Simulation summary

rVV10 gives PdCrO2 (space group R-3m) a Cr spin moment of 2.21 μB. When it is measured, the ordered moment is 2.2 μB (delafossite, single crystal, for Cr, 2 K, single-crystal neutron diffraction).
PBEsol predicts that chromium(II) chloride (CrCl2) (space group Pnnm) has a Cr spin moment of 3.24 μB. As measured, it has an ordered moment of 3.86 μB (distorted rutile, for Cr).